TaNb2N3 (space group P-62m); r2SCAN (remark: doubtful); D(E) averaged from about 0.2 eV below to about 0.2 eV above E_F 0.051 states/eV per atom
AlP (space group F-43m), at the lattice parameters of AlAs; HSE06@PBE; calculated direct band gap 3.125 eV [experiment: unstrained AlP (F-43m): smallest direct gap = 3.62 eV]
rock-salt KBr (space group Fm-3m); PBEsol; static dielectric constant ε_0 5.3 [experiment: static permittivity = 4.9]
Li2SiF6 (space group P312); r2SCAN; ε_inf 1.92; min. optical phonon freq. 157 1/cm; top of the phonon spectrum at Γ with the LO–TO correction applied 846 1/cm; Pekar factor 1/ε_∞ − 1/ε_0 0.375
ordered Sn0.375Si0.625 (space group P-43m); PBEsol; orientationally averaged effective hole mass (harmonic average) 0.159 m0; G_Hill 41.96 GPa; E_VRH 104.5 GPa; largest normal-mode wavenumber at the simulation cell's Brillouin-zone center 423.9 1/cm; mixing energy relative to Sn and Si in the Fd-3m structure 134.7 meV atom⁻¹; Poisson's ratio (Hill) 0.245
ScNbGaC (space group P-6m2); PBEsol, Reuss's bound at 300 K; Reuss-averaged bulk modulus at 300 K (PBEsol) 134 GPa
Y2NS (space group R-3m); r2SCAN; cell volume per atom 17.7 Å³/atom
UNiOs (space group Imma); r2SCAN; D_calc 17.05 g cm⁻³; energy relative to competing phases -30 meV atom⁻¹; crystal binding energy relative to isolated atoms 6.34 eV/atom; Fermi-level density of states 1.18 per eV per atom
OsO2 (space group P42/mnm); PBEsol; D(E) averaged from about 0.2 eV below to about 0.2 eV above E_F 0.482 states/eV per atom; G_Hill 94.76 GPa; E_VRH 258.3 GPa; C11 332.9 GPa; C12 298.8 GPa; C13 240.1 GPa
InI (space group Cmcm), 4 GPa; LDA (remark: doubtful: the gap is so narrow that the bands may be inverted); CBM effective mass 0.12 m0
KCdAs (space group P4/nmm); PBEsol; C33 43.24 GPa; C44 12.92 GPa; Poisson's ratio (Hill) 0.256; v_L (polycrystal) 3.361 km s⁻¹; transverse acoustic velocity v_T in polycrystalline form 1.925 km s⁻¹; elastic Debye temperature θ_D 212.6 K
SrBeF4 (space group I41/a), temperature: 300; Boltzmann equation in PET-MAD, on a structure that the potential relaxed and DFT didn't; off-diagonal fraction κ_OD/κ_L at 300 K (phonon Boltzmann transport, MLFF) 13 %; fractional four-phonon scattering rate Γ_4/Γ_tot of heat-carrying phonons at 300 K from the Boltzmann transport equation (BTE) using an ML interatomic potential 10 %; phonon mean free path at 50% cumulative lattice thermal conductivity at 300 K (BTE, machine-learning potential) 8.9 nm
GdFeO3-type BiRhO3; r²SCAN+rVV10; D_calc 9.92 g cm⁻³; energy relative to competing phases 25 meV atom⁻¹; crystal binding energy relative to isolated atoms 4.52 eV/atom
Sr2HgS3 (space group C2/m); r2SCAN; D_calc 4.68 g cm⁻³; energy relative to competing phases 38 meV atom⁻¹; crystal binding energy relative to isolated atoms 3.85 eV/atom
YbPSO7 (space group P1); r2SCAN (remark: the magnetic order is undecided); magnetic moment 0.10 Bohr magnetons per atom
L10 MnIr (space group P4/mmm); r2SCAN; formation energy per atom -0.47 eV/atom
GeH4 (space group P-43m); r²SCAN+D4; formation energy per atom 0.10 eV/atom
arsenolamprite (As), isolated sheet, 3L; r²SCAN+D3(BJ); energy of cleavage 0.49 J m⁻²
NaBeF3 (space group Pbcm); r²SCAN+rVV10; D_calc 2.90 g cm⁻³; energy relative to competing phases 17 meV atom⁻¹; crystal binding energy relative to isolated atoms 4.87 eV/atom
ordered Sb2S1.5Te1.5 (space group C2/m), isolated sheet, 1-layer-thick film; PBE+D3(BJ); energy of cleavage 0.39 J m⁻²
BaPdS2 (space group Cmcm); HSE06; calculated min. direct gap 1.31 eV
LiI (space group Fm-3m), uniaxial strain ε = +1% along [001]; PBEsol; minimum optical phonon frequency ω_min at the Γ point (imaginary modes negative) 142.4 1/cm
Mn2Be (space group I4/mcm), no spin; r2SCAN; formation energy per atom 0.21 eV/atom
Gd2Mg2PdAg3 (space group Pn-3m); PBE; magnetic moment 0.00 Bohr magnetons per atom
LiGaAl (space group Cmmm), wavelength: 250, thickness: 10; PBEsol; lowest plasma energy ħω_p over all polarisations 7.44 eV; second-largest principal plasma energy ħω_p as a fraction of the largest 0.97; reflectance (250 nm) 79 %; LSPR quality factor −ε′/ε″ (λ = 250 nm) 2.57; CIELAB L* 90; CIELAB red–green component -1
Rb3VO4 (space group Pmmn); r2SCAN; magnetic moment 0.00 Bohr magnetons per atom
Ra2BiTaO6 (space group R-3); HSE06; calculated min. direct gap 3.79 eV; D_calc 9.61 g cm⁻³; energy relative to competing phases 6 meV atom⁻¹
Lu4Zr3O12 (space group P-1); r2SCAN; calculated bandgap energy 4.59 eV
LiAuCl2 (space group P42/mcm); r²SCAN+rVV10; cell volume per atom 25.0 Å³/atom
ZnGa2AsP2H3Se (space group Pm); HSE06; formation energy per atom -0.36 eV/atom
+2%-strained Al36Ga12N48 containing Se as an impurity; HSE (32% exact exchange); energy above the strain-free binary end members 15 meV per cation
Li2Mn3B2O7 (space group Cc), transition: Néel; r²SCAN fit to orders; T_N^MF (total-energy mapping) 764 K; Weiss constant from a fit to ordered spin states -787 K; magnon bandwidth W from a fit to the energies of magnetic configurations 91 meV; magnon velocity from energy mapping 17.4 km s⁻¹